- CuAu-ordered Ga2AsSb (P-4m2): PBE+D3(BJ) cell volume per atom 26.1 Å^3/atom
- CdTe: DFT-PBE cell volume per atom 36.3 Å^3/atom [expt.: volume = 34.01 Å³/atom (diffraction)]
- Mg2Cu3Zn (R-3m): DFT-r2SCAN ΔE_f -0.18 eV atom⁻¹
- Y2AlSi2 (Immm): phonons alone in r²SCAN, at 300 K electronic mean free path ℓ at T = 300 K calculated with r²SCAN 7.7 nm
- VMnB3 (Cmcm): DFT-r2SCAN cell volume per atom 8.0 Å^3/atom
- half-Heusler ZrCoBi, -0.5% uniaxial strain along [001]: DFT-PBE strain energy per atom 0.335 meV atom⁻¹, uniaxial tensile stress (negative in compression) -1.064 GPa
- fluorite-type LuH2 (Fm-3m), +2.25% biaxial strain in the (001) plane: DFT-PBEsol resistivity–mean free path product in the basal plane 13.66 10⁻¹⁶ Ω m², out-of-plane (c-axis) ρλ product 14.57 10⁻¹⁶ Ω m², strain energy per atom 5.180 meV atom⁻¹, average in-plane stress (σ_xx + σ_yy)/2 (tensile > 0) 3.477 GPa
- wurtzite ZnSe (P63mc): PET-OMat-S (machine-learned potential) E − E_ZB 2.05 meV atom⁻¹
- YbNi (Pnma): DFT-r2SCAN theoretical density 9.78 g cm⁻³, formation energy with respect to competing phases 5 meV atom⁻¹, cohesion energy 3.60 eV atom⁻¹, density of states at the Fermi level 2.08 per eV per atom
- LiIBr2 (P42/m): r²SCAN+D4 theoretical density 3.34 g cm⁻³, formation energy with respect to competing phases 64 meV atom⁻¹
- Sr2NiO2Cl2 (I4/mmm): DFT-PBE ΔE_f -2.08 eV atom⁻¹
- CaMnSi (P4/nmm): DFT-r2SCAN theoretical density 3.29 g cm⁻³, formation energy with respect to competing phases -84 meV atom⁻¹, cohesion energy 3.85 eV atom⁻¹